revPBE run on ThSi2 in P6/mmm finished: average volume per atom = 20.7 Å3/atom; vs experimental value: volume = 19.35 Å³/atom (diffraction)
r²SCAN run on Sn4Cu3NiLa2 in P-4m2 finished: electric field gradient Vzz at La = 3.44 ×10²¹ V/m², La quadrupolar asymmetry parameter ηQ = 0.39, magnitude of e²qQ/h at the La site = 17.1 MHz, frequency of the uppermost La NQR line = 3.61 MHz, electric field gradient Vzz at Ni = -0.79 ×10²¹ V/m², Ni quadrupolar asymmetry parameter ηQ = 0.00
r2SCAN+SOC run on Cs2AgI3 in Pnma finished: r2SCAN+SOC band gap = 3.03 eV
r²SCAN run on ZrSiO4 in I41/amd, Pd migration by the interstitial mechanism, zircon-type, charge +2 finished: [0 0 1] migration barrier = 0.87 eV, upper bound on the 3D migration barrier = 2.58 eV
AM05 run on Al3BAs3Sb in P3m1, in the Al3BP3Sb lattice finished: N(E) within ~0.2 eV of EF = 0.132 states/eV per atom
r2SCAN+SOC run on MoLiS2 in P-1 finished: r2SCAN+SOC band gap = 1.15 eV
r²SCAN run on a-Sc0.9Sr0.1O1.45 deposited on GaN (remark: a learned potential made the glass) finished: insulator density = 3.63 g/cm^3, gate dielectric optical permittivity ε_opt = 3.91
a Pourbaix diagram (r2SCAN, with tabulated energies of ions and oxides) run on MoZr16Pb15O48 in P1, pH: 7 finished: Pourbaix decomposition energy at pH 7 and 1.23 V = 0.19 eV atom⁻¹, fraction of non-O, non-H atoms dissolved or released as gas at pH 7 and 1.23 V = 0.00 %, V(O-containing solid products)/V(parent) at pH 7, E = 1.23 V = 1.1
r²SCAN run on NaLiAg2HfS4 in P-42m, +2% biaxial strain in the (001) plane finished: average volume per atom = 25.5 Å3/atom
r2SCAN with the gap of HSE06, with independent particles run on BeZnTe2 in I-42d finished: maximum principal long-wavelength index of refraction = 2.68, oscillator energy in the single-oscillator model of refractive index dispersion = 5.5 eV
r²SCAN run on SnIn2Sr8 in C2/m finished: bulk modulus K = 20 GPa
r2SCAN+rVV10 with HSE06 band edges run on cubic BAs(110)/tetragonal BaTiO3(110) interface finished: valence band offset of BAs with respect to BaTiO3 = 3.12 eV, conduction band offset of BAs with respect to BaTiO3 = 1.59 eV
HSE06 run on TaCuK2S4 in Fddd finished: computed direct band gap = 3.51 eV, computed Eg (with SOC) = 3.38 eV, computed direct gap Eg,dir with spin-orbit coupling included = 3.49 eV
r2SCAN+U run on NiEr2BaO5 in Immm finished: highest phonon frequency ω_max = 822 cm^-1, highest zone-centre LO frequency = 822 cm^-1, phonon band centre = 282 cm^-1, θD (from mean phonon frequency) = 541 K, width of the largest phonon bandgap = 154 cm^-1, zero-point energy (ZPE) = 52.4 meV/atom
GFN1-xTB (tight binding) run on ordered Bi2Se0.5Te2.5 in R-3m, +1.6% strain applied along the [1-100] axis (remark: without LO-TO splitting) finished: top zone-centre optical mode = 211 cm^-1
r2SCAN+D3(BJ)-ATM run on HfS2 in P21/c finished: softest optical mode frequency at q = 0 (negative if unstable) = 75.87 cm^-1, mean high-frequency relative permittivity = 9.567, mean long-wavelength refractive index = 3.093; vs experimental value: HfS2 (P-3m1): electronic permittivity = 6.2 (in the basal plane, infrared reflectivity), refractive index = 2.49